Simulation summary

1. CaLuPd2 [Fm-3m], wavelength: 633, thickness: 10: PBEsol lowest principal plasma energy 6.15 eV, reflectance (633 nm) 69 %, quasi-static Q_LSPR (−ε1/ε2) at 633 nm 1.27, L* value 79, a* (redness/greenness) 5, CIE 1976 colour parameter b* 19
2. Sc2Ni3Sn2 [R3m]: r2SCAN maximum magnetic moment on an individual atom 0.50 Bohr magnetons, saturation magnetization 0.00 T, magnitude of the spin polarization at the Fermi level 0.0 %, E(lowest non-FM order) − E(FM) -6 meV per magnetic atom
3. orthorhombic ordered Sn0.25Ge0.75O2 [Immm]: PBE cell volume per atom 10.5 Å³/atom
4. trigonal BaMg2Sb2 [P-3m1]: LDA theoretical direct band gap 1.551 eV
5. cubic ordered Ga0.25Al0.75As [P-43m], lattice fixed to that of InAl3As4: HSE06 theoretical direct band gap 1.842 eV; vs experiment: unstrained Ga0.25Al0.75As (alloy, F-43m): smallest direct gap 2.42 eV (300 K, Schottky barrier photoresponse)
6. hexagonal NaSnAs [P63mc]: PET-OMAD-S (machine-learned potential) lowest q = 0 optical phonon frequency ν_opt (minus sign if imaginary) 32.35 1/cm
7. B2NP [P-4m2]: LDA C13 119.8 GPa, C33 520.9 GPa, C44 258.4 GPa, νH 0.142, Vickers hardness predicted by an empirical model 33.61 GPa, longitudinal wave velocity of the polycrystalline aggregate 12.80 km s⁻¹
8. monoclinic Bi6Cd3Te2Cl8 [C2/m]: r²SCAN+rVV10 net magnetization 0.00 μ_B/atom
9. face-centered cubic La, (001) biaxial strain, ε = -1%: PBE cell volume per atom 36.4 Å³/atom; vs experiment: unstrained La (Fm-3m): volume 37.13 Å³/atom (diffraction)
10. trigonal ScTi2Se3 [P-3m1]: a learned potential, which relaxed it where DFT didn't V (MLIP-relaxed) 18.82 Å³/atom, formation energy from geometry optimization with a machine learning interatomic potential alone -1.266 eV per atom, E_hull (ML potential only, no DFT relaxation) 211 meV per atom
11. tetragonal InAl2Sb2As [I-4m2]: PET-OMat-S (machine-learned potential) bulk modulus 49 GPa
12. orthorhombic BiCdS2Cl [Pnma]: PBE cell volume per atom 24.9 Å³/atom; vs experiment: volume 23.76 Å³/atom (293 K, diffraction)